Calculated properties

Task: estimate the r2SCAN+rVV10 with HSE06 band edges result for the monoclinic Y₂SiO₅ (101̄)/InSe (0001) [P6̄m2] heterojunction.
Answer: VBO (Y₂SiO₅ − InSe) -2.42 eV and CBO (Y₂SiO₅ − InSe) 3.04 eV

Q: What does r2SCAN+rVV10 give for K₂BiScTe₄ in #10 (absolute temperature 300 K)?
A: The median heat-carrier MFP is 16 nm, the median phonon group velocity (heat-carrying modes) is 1.4 km s⁻¹ and the median lifetime of the phonons responsible for heat conduction is 11 ps.

Task: estimate the PBEsol result for ThCr2Si2-type LaPd₂As₂.
Answer: calculated energy gap 0.00 eV
Experimentally, it has a band gap of 0 eV (ThCr2Si2 type, collapsed tetragonal, a metal, no gap).

Q: What does r2SCAN+rVV10 give for Im-3m W(100) on P42/nmc HfO2(001) (remark: this method failed a lab check: work of separation)?
A: The work of separation per unit area is 2.80 J/m^2.

Q: What does HSE06 give for Bi₂Se₃ in #163?
A: The calculated min. direct gap is 0.92 eV.
Experiment gives Bi2Se3 (trigonal layered, R-3m) a band gap of 0.2 eV (optical measurement).

Q: What does r²SCAN give for VFe₂Pd in #123?
A: The electronic density of states at the Fermi level N(EF) is 0.56 per eV per atom.

Q: What does r2SCAN+rVV10 give for PtGeSe₃ in #12?
A: The band center ε_4p − E_VBM of occupied Se states is -3.26 eV.

Task: estimate the r²SCAN result for hafnium impurity on the Si site at a graded Si(001)/SiO₂ interface (1.69·10¹⁴ at./cm²) (remark: a nearly equal site gives another shift; energies inside the oxide are probably several eV too high; an idealized interface; this method failed its lab check).
Answer: substitutional impurity energy in the bulk of the silicon, referenced to the principal interfacial site 3.68 eV, energy change on moving the solute from the main interface site to a substitutional site in the 6th Si atomic layer 3.66 eV, dopant energy on the Si lattice site in the third Si atomic layer from the interface, relative to the primary interface site 3.33 eV, ΔE vs. main interface site (Si site, atomic layer 1 of Si) 0.25 eV, relative total energy with the impurity replacing an interfacial Si atom, main interface site as zero 0.00 eV and energy difference ΔE (Si site in the bulk-like region of SiO₂ minus main interfacial site) 0.31 eV

Task: estimate the PBEsol+SOC result for Sr₂MgAu₄Al₃ in #115.
Answer: ρ(300 K) 42.0 μΩ·cm

Task: estimate the r2SCAN+U+rVV10 result for Cs4KCr3Cl12 in I4/mmm.
Answer: ΔEf -1.89 eV/atom

Task: estimate the r2SCAN+U result for NaCaCeF₆ in #143.
Answer: abs(CQ) for Ca 0.323 MHz and highest ν_NQR(Ca) 0.069 MHz

Q: What does r²SCAN give for LiSmEu₂O₄ in #62?
A: The B0 is 102 GPa.

Task: estimate the r2SCAN+rVV10 with HSE06 band edges result for the cubic CuBr (110)/cubic Si (110) heterojunction (remark: not checked against measurements).
Answer: VBO (CuBr − Si) -0.78 eV and CBO (CuBr − Si) 0.29 eV

Task: estimate the r2SCAN+D3(BJ) result for a sheet of Ag2BrI (two layers, turned 180°, I over Ag).
Answer: calculated minimum direct energy gap 1.685 eV

Task: estimate the r2SCAN+rVV10 result for Sm(NH₂SO₃)₃·H₂O in #2.
Answer: hole effective mass along a direction 22° from [11̄0] 7.3 m_e and hole effective mass along a direction 4° from [110] 28 m_e

Task: estimate the LDA result for the Y₃Cu₄Si₂(110) surface in #12 (film thickness 7.6 Å).
Answer: electron work function 4.08 eV

Q: What does HSE06+SOC give for Y₂Ti₂O₅Se₂ in #139?
A: The intrinsic σ/τ at 600 K is 0.00013 ×10¹⁸ per Ω m s and the intrinsic σ/τ at 900 K is 0.0080 ×10¹⁸ per Ω m s.

Q: What does HSE06 give for LaPt₃Al₂ in #191 (+6.75% shear, axes [0001] and [112̄0])?
A: The calculated energy gap is 0.00 eV.

Q: What does r²SCAN give for PrNiC₂ in #38?
A: The L* is 67, the a* is 2, the CIE 1976 b* coordinate is 0.00 and the C*ab is 2.

Q: What does a dielectric-dependent hybrid+SOC give for the β-Al₀.₇₅In₀.₂₅GaO₃/β-AlIn₀.₅Ga₀.₅O₃ heterojunction (substrate: β-Ga₂O₃(010))?
A: The CBO (β-AlIn₀.₅Ga₀.₅O₃ − β-Al₀.₇₅In₀.₂₅GaO₃) is -0.469 eV, the calculated Eg(β-Al₀.₇₅In₀.₂₅GaO₃) is 5.54 eV and the calculated Eg(β-AlIn₀.₅Ga₀.₅O₃) is 5.14 eV.

Q: What does r2SCAN-L give for CrB-type NbB in #63?
A: The volume is 11.4 Å³/atom.
In the lab, it shows a volume of 11.39 Å³/atom (diffraction).

Task: estimate the LDA result for YHfNO2 in I212121 (at 20 GPa).
Answer: calculated energy gap 2.46 eV

Task: estimate the r2SCAN+rVV10 result for C₂₆H₃₂CaN₂O₁₄P₂ in #2.
Answer: splitting of the top two valence bands 0.00 eV

Q: What does BLYP give for monoclinic Cu₂GeS₃?
A: The B0 is 58 GPa.